First-principles data

formula	symmetry	case	experiment	method	remark	result
monoclinic Rb$_{2}$CaSnBr$_{6}$	P2$_{1}$/c	-	-	r2SCAN+rVV10	-	Rb 4p orbital occupancy per atom 6.0; Rb 4p-band center vs. VBM (occupied states) -9.83 eV; Sn 5s orbital occupancy per atom 2.0; Sn 5s-band center vs. VBM (occupied states) -4.68 eV; Sn 5p orbital occupancy per atom 1.4; Br 4p orbital occupancy per atom 5.6
orthorhombic Cd(VO)$_{2}$(PO$_{4}$)$_{2}$	Fdd2	cadmium vacancy migration, ion charge: 2, path: the easiest	-	r2SCAN+U on a learned potential's paths	-	migration energy ΔE$_{m}$ 2.95 eV
tetragonal PtNi$_{8}$	I4/mmm	(100) face, thickness t = 3.7 Å	-	r2SCAN meta-GGA	-	theoretical E$_{g}$ 0.0 eV
Zr2BiP	P63/mmc	-	-	r2SCAN meta-GGA	-	bulk elastic modulus 113 GPa
monoclinic La$_{8}$CoNi$_{2}$Rh	P2/m	-	-	r2SCAN meta-GGA	-	plasma energy ħω_p 2.24 eV; Fermi velocity v$_{F}$ (rms) 2.74 ×10⁵ m/s; resistivity–mean free path product (ρλ) 29.6 ×10⁻¹⁶ Ω m²; lowest plasma frequency ω$_{p}$ 1.94 eV; ħω_p (max) 2.61 eV; ρ$_{0λ}$ along the best axis 22.7 ×10⁻¹⁶ Ω m²
rhombohedral RbTlO$_{2}$	R$\bar{3}$m	n-type conduction	-	HSE06 + spin-orbit coupling	-	Seebeck coefficient at 300 K and a carrier concentration of 1e+18 cm⁻³ -342 μV/K; Seebeck coefficient at 300 K and a carrier concentration of 1e+19 cm⁻³ -159 μV/K; Seebeck coefficient at 300 K and a carrier concentration of 1e+20 cm⁻³ -44 μV/K
K2In2B2P4O16(OH)2	P-1	-	-	r2SCAN meta-GGA	-	elastic stiffness C44 38.8 GPa; elastic stiffness C55 33.9 GPa; elastic stiffness C66 40.6 GPa; elastic stiffness C14 -8.6 GPa; elastic stiffness C15 4.7 GPa; elastic stiffness C16 0.7 GPa
tetragonal Ni$_{4}$Si	I4/m	-	-	r2SCAN meta-GGA	-	atomic volume 10 Å³ per atom
tetragonal Ba$_{2}$PtAgN	P4/mmm	-	-	r2SCAN+rVV10	-	minimum Pt–N interatomic distance 1.91 Å; minimum Ba–N interatomic distance 2.87 Å; minimum Ba–Ag interatomic distance 3.45 Å
orthorhombic Rh$_{2}$GeAs	Pmc2$_{1}$	-	-	MACE-MPA-0 (machine-learned potential)	-	lowest ω$_{opt}$(Γ) (< 0 if imaginary) 72.35 cm-1
monoclinic K$_{2}$FeP$_{2}$S$_{6}$	P2$_{1}$/c	-	-	r2SCAN meta-GGA	-	K 3p orbital occupancy per atom 6.0; K 3p-band center vs. VBM (occupied states) -13.88 eV; Fe 3d orbital occupancy per atom 6.3; Fe 3d-band center vs. VBM (occupied states) -2.90 eV; P 3p orbital occupancy per atom 2.9; S 3p orbital occupancy per atom 4.7
distorted infinite-layer CaFeO$_{2}$	-	-	-	r2SCAN+U	-	hole effective mass m$_{h}$* in the (001) plane 5.5 m_0; effective hole mass along the crystallographic c axis 2.3 m_0
BaMgSn3	I-4m2	-	-	r2SCAN meta-GGA	metallic, and in good metals electrons carry most of the heat	K/G 6.82; v$_{l}$ 2.90 km/s; speed of sound (transverse waves) 1.02 km/s; average speed of sound 1.16 km/s; Debye temperature (Θ$_{D}$) 109 K; minimum lattice thermal conductivity 0.28 W/(m K)
trigonal RbCrSe$_{2}$O$_{8}$	P$\bar{3}$	with the lattice vectors of RbCrS$_{2}$O$_{8}$	-	mBJ	-	largest atomic spin magnetic moment 2.741 μB
hexagonal BaMnSi$_{3}$O$_{9}$	P$\bar{6}$c2	-	-	r2SCAN+U	-	elastic stiffness C11 213 GPa; elastic stiffness C12 77.0 GPa; elastic stiffness C13 89.9 GPa; elastic stiffness C33 236 GPa; elastic stiffness C44 68.1 GPa
rhombohedral Mn$_{4}$CrS$_{8}$	R$\bar{3}$m	-	-	r2SCAN meta-GGA	-	DOS at the Fermi level 0.31 per eV per atom
Ca2Rh2CuSi3	Amm2	-	-	r2SCAN meta-GGA	-	ratio of absorption cross-section to particle volume for a small sphere suspended in water at wavelengths of 400 to 700 nm 21 μm²/μm³; ratio of absorption cross-section to particle volume for a small sphere suspended in water at wavelengths of 700 to 1350 nm 4.9 μm²/μm³
PdZrSe2	P21/c	-	-	HSE06 hybrid DFT	-	theoretical direct band gap 0.66 eV; theoretical band gap including spin-orbit coupling 0.64 eV; theoretical minimum vertical band gap in the presence of SOC 0.64 eV
rutile SnO2	P42/mnm	Sb on Sn's site next to a vacancy of Sn	-	HSE06 hybrid DFT	Sb_Sn–v_Sn can rearrange into a lower defect	total magnetic moment in charge state -2 1 μB; total magnetic moment in charge state -3 0 μB
HfGeO4	I41/a	-	-	HSE06 hybrid DFT	-	theoretical direct band gap 6.40 eV
orthorhombic LaCo$_{5}$	Imma	(011) face, top layer La, then 2 Co and, on the other side, top layer Co, then Co and 4 Co	-	r2SCAN meta-GGA	-	average surface energy of the two slab faces 1.56 J/m2; average tensile surface stress (τ$_{11}$ + τ$_{22}$)/2 2.4 N/m
monoclinic Sc$_{6}$Zr$_{2}$N	C2/c	-	-	r2SCAN meta-GGA	-	elastic stiffness C44 43.0 GPa; elastic stiffness C55 35.6 GPa; elastic stiffness C66 37.2 GPa; elastic stiffness C15 -1.4 GPa; elastic stiffness C25 2.9 GPa; elastic stiffness C35 -4.0 GPa
cubic Rb$_{2}$B$_{12}$H$_{12}$	Fm$\bar{3}$	-	volume 12.28 Å³/atom (diffraction)	r2SCAN meta-GGA	-	atomic volume 12 Å³ per atom
trigonal Bi$_{2}$In$_{2}$Se$_{5}$	P$\bar{3}$m1	-	-	r2SCAN+rVV10	-	atomic volume 27 Å³ per atom
Fr2LiInAs2	Ibam	-	-	r2SCAN+rVV10	-	theoretical E$_{g}$ 1.1 eV
K3B3O4(OH)4·2H2O	Cmc21	-	-	HSE06 hybrid DFT	-	theoretical E$_{g}$ 6.5 eV
sapphire (Al$_{2}$O$_{3}$)	-	complex formed by a vacant aluminum site and yttrium replacing aluminum	-	PBE0	the host may rearrange around Y_Al–v_Al(+3); Y_Al–v_Al can rearrange into a lower defect; v_Al(+2) can rearrange into a lower defect; the host may rearrange around v_Al(+2); v_Al can rearrange into a lower defect	E$_{bind}$ ($\mathrm{Y_{Al}}^{1+}$ + $\mathrm{Va_{Al}}^{2+}$ → ($\mathrm{Y_{Al}}$-$\mathrm{Va_{Al}}$)$^{3+}$, positive if bound) 0.54 eV
rhombohedral LaNiPdZn	R3m	-	-	r2SCAN meta-GGA	-	average Bader volume of La 22.6 Å^3; average Bader volume of Ni 17.1 Å^3; average Bader volume of Pd 21.7 Å^3; average Bader volume of Zn 15.7 Å^3
VBSe3	R-3	-	-	r2SCAN+rVV10	-	volume scaling exponent of the magnetic moment 0.70; K 39.2 GPa
orthorhombic CuAuAl	Ama2	-	-	r2SCAN meta-GGA	-	Re(ε) at 633 nm -9.2; imaginary relative permittivity (2nk) at 633 nm 17
tetragonal Y$_{5}$SnBi$_{4}$	I4/m	-	-	r2SCAN+rVV10	-	minimum Y–Sn interatomic distance 3.10 Å; minimum Y–Bi interatomic distance 3.14 Å
rhombohedral Sr$_{3}$ScSn$_{6}$	R$\bar{3}$c	-	-	r2SCAN meta-GGA	-	mean atoms-in-molecules (AIM) charge on Sr 1.33 e; mean atoms-in-molecules (AIM) charge on Sc 1.45 e; mean atoms-in-molecules (AIM) charge on Sn -0.91 e